r2SCAN+rVV10 gives C17H16ClCuN3O2 in P2_1 a mean N Bader volume of 11.8 Å^3, a mean H Bader volume of 5.9 Å^3, a mean Cu Bader volume of 10.9 Å^3, a mean C Bader volume of 9.7 Å^3, a mean O Bader volume of 15.6 Å^3 and a mean Cl Bader volume of 35.2 Å^3.

r²SCAN gives CaFeMnGe2 in I-4m2 a ΔHf of -0.4 eV per atom.

r²SCAN predicts that Ba3SrO3 in P4/nmm has a ΔHf of -2.4 eV per atom.

r2SCAN with HSE06 band edges predicts that O(Cl) in matlockite-type neodymium oxychloride has a FWHM at 300 K of the luminescence from electron capture by a centre of charge 0 of 0.65 eV.

r²SCAN gives the 119Sn Mössbauer spectrum of La2RhIrSn4 in Amm2 an average isomer shift relative to CaSnO3 or SnO2 of 1.74 mm/s.

r²SCAN gives MgBeGeO4 in I-4 an energy above hull (E_hull) of 58 meV atom⁻¹, an atomisation energy per atom of 5.44 eV per atom and a calculated density of 3.71 g/cm³.

r2SCAN+rVV10 predicts that NaReBr6 in C2/m has a Re 5d electron count per atom (filled states) of 5.1, a centroid of the occupied Re 5d PDOS (EF = 0) of -3.41 eV, a Br 4p electron count per atom (filled states) of 5.3 and a centroid of the occupied Br 4p PDOS (EF = 0) of -2.27 eV.

HSE predicts that the H(i)–H(i) complex in sinoite (disilicon dinitride oxide) (remark: the host may rearrange around H_i–H_i(-2); shallow levels aren't counted) has a most negative stable charge state of -2 e.

r2SCAN + spin-orbit coupling gives C6H4BrCu2N5 in Cc (remark: The undoped crystal's own electrons and holes change the coefficient by 10 μV/K or more up to 10¹⁸ per cm³ at 900 K, and the second set's often at heavier doping and lower temperature too. Those values hang on the gap, and on giving electrons and holes the same relaxation time. r2SCAN usually makes a gap too narrow) a relaxation-time-normalized electrical conductivity of the undoped crystal along its most conductive axis at 600 K of 3.4e-05 ×10¹⁸ per Ω m s, a relaxation-time-normalized electrical conductivity of the undoped crystal along its most conductive axis at 900 K of 0.0032 ×10¹⁸ per Ω m s, an undoped electrical conductivity normalised by relaxation time τ (second principal axis, 600 K) of 1.9e-05 ×10¹⁸ per Ω m s, an undoped electrical conductivity normalised by relaxation time τ (second principal axis, 900 K) of 0.0015 ×10¹⁸ per Ω m s, an undoped electrical conductivity normalised by relaxation time τ (third principal axis, 600 K) of 1.5e-05 ×10¹⁸ per Ω m s and an undoped electrical conductivity normalised by relaxation time τ (third principal axis, 900 K) of 0.0014 ×10¹⁸ per Ω m s.

r²SCAN gives La3Pt3In8 in C2/m a cell volume per atom of 24 Å³ per atom.

r2SCAN+rVV10 predicts that a film of β-W(110) on cubic InP(110) has a shortest interatomic distance across the interface of 2.35 Å and an interface dipole potential step ΔV of -0.73 eV.

r²SCAN predicts that TlVO2(SO4)·3H2O in P2_1 (remark: signs depend on the cell's orientation) has an ionic Pockels coefficient r22 of -5.40 pm/V, an ionic Pockels coefficient r61 of -4.37 pm/V, an ionic Pockels coefficient r32 of 4.30 pm/V, an ionic Pockels coefficient r12 of -1.68 pm/V, an ionic Pockels coefficient r43 of 3.28 pm/V and an ionic Pockels coefficient r41 of 1.38 pm/V.

HSE gives Cd2Mg8Se3STe6 in Pm a computed band gap Eg of 2.0 eV.

rVV10 predicts that SnSO in P21212 (on the lattice of PbSO) has a lowest zone-centre optic mode frequency (negative when imaginary) of 46.33 1/cm.

r2SCAN+rVV10 gives C6O3N6 (010) in P2_12_12_1 (remark: perhaps lowered by a distortion) a surface energy γ of 0.1 J m-2.

r2SCAN with HSE06 band edges predicts that Al(i) in Sr3Al2P4 in C2/c has a transition level ε(3+/2+) measured from the VBM of 1.22 eV, a transition level ε(3+/2+) measured down from the CBM of 0.75 eV, a transition level ε(2+/+) measured from the VBM of 1.35 eV, a transition level ε(2+/+) measured down from the CBM of 0.63 eV, a transition level ε(+/0) measured from the VBM of 1.52 eV and a transition level ε(+/0) measured down from the CBM of 0.45 eV.

r²SCAN predicts that Sc2Ni2Sn in P4/mbm has an intrinsic resistivity at 300 K of 27 μΩ·cm.

r²SCAN predicts that calcium sulfoaluminate in I-4 has a cell volume per atom of 15 Å³ per atom. As measured, Ca4Al6O12(SO4) (I23) has a volume of 14.37 Å³/atom (diffraction).

r²SCAN predicts that Ti2V2Mo3 in R-3m has a ΔHf of -0.1 eV per atom.

r2SCAN+rVV10 gives HgCdTe2 (11-20) in R3m a surface energy γ of 0.3 J m-2.

RPA+ on HSE06's orbitals predicts that interstitial Ti diffusion in gallium arsenide (zinc-blende, doubly positive, unpaired electrons: 2) has a ΔEm for three-dimensional migration of 1.36 eV.

r²SCAN gives CaPd2Ge2 in I4/mmm a Re(ε) at 633 nm of -5.7 and a dielectric loss factor ε″ at 633 nm wavelength of 11.

GGA-PBEsol gives CrPt12Pd3 in P4/mmm a bulk modulus of 267 GPa.

HSE06+D3 predicts that CuGaSnS4 in Imma has a computed smallest valence-to-conduction band separation at the same k-point of 1.74 eV, a computed band gap with SOC of 1.58 eV, a calculated density of 4.85 g/cm³ and a decomposition energy ΔEd (compound minus competing phases) of 29 meV atom⁻¹.

r²SCAN predicts that TiMo in Cmmm has a plasma energy ħω_p of 6.95 eV, an RMS Fermi velocity of 5.20 ×10⁵ m/s, a ρλ of 5.70 ×10⁻¹⁶ Ω m², a smallest principal plasma frequency of 6.78 eV, a largest intraband plasma frequency of 7.10 eV and a ρ0λ along the best axis of 5.42 ×10⁻¹⁶ Ω m².

r²SCAN predicts that MgAg4Al3 in C2/m has an interband ε2 at 0.5 eV of 51, an interband ε2 at 0.75 eV of 42, an interband ε2 at 1 eV of 48, an interband ε2 at 1.25 eV of 40, an interband ε2 at 1.5 eV of 35 and an interband ε2 at 2 eV of 30.

r²SCAN gives B1 strontium oxide (100) (terminated by SrO over SrO, from the bulk band edges) a CBM depth below vacuum of 0.1 eV. In experiments on SrO (Fm-3m), the surface electron affinity is 1 eV.

r2SCAN+U gives Sr5Cr3F19 in P1 a G of 22.6 GPa, a Young's modulus of elasticity of 59.5 GPa, a Poisson's coefficient ν of 0.32, a calculated density of 4.29 g/cm³, a bulk modulus of 53.9 GPa and a universal anisotropy index (5G_V/GR + KV/KR − 6) of 2.2.

r²SCAN gives Hg2GeSiAs4 in I-42m (using the Hg2SnSiAs4 cell parameters) a mean nearest-neighbour distance of 2.513 Å and an average nearest-neighbor distance at the 4-coordinate Ge site of 2.560 Å.

r²SCAN gives TiW2Ni in F-43m a cell volume per atom of 15 Å³ per atom.

r²SCAN gives ThMgPd2Ge2 in P-3m1 a DOS(EF) (with SOC) of 0.50 per eV per atom.

r²SCAN predicts that La2AgIn8 in P4/mmm (remark: metallic, and in good metals electrons carry most of the heat) has a bulk-to-shear modulus ratio of 2.04, a longitudinal sound velocity of 3.51 km/s, a speed of sound (transverse waves) of 1.91 km/s, a mean acoustic wave velocity of 2.13 km/s, a Debye temp. of 213 K and a minimal lattice thermal conductivity (k_min) of 0.46 W/(m K).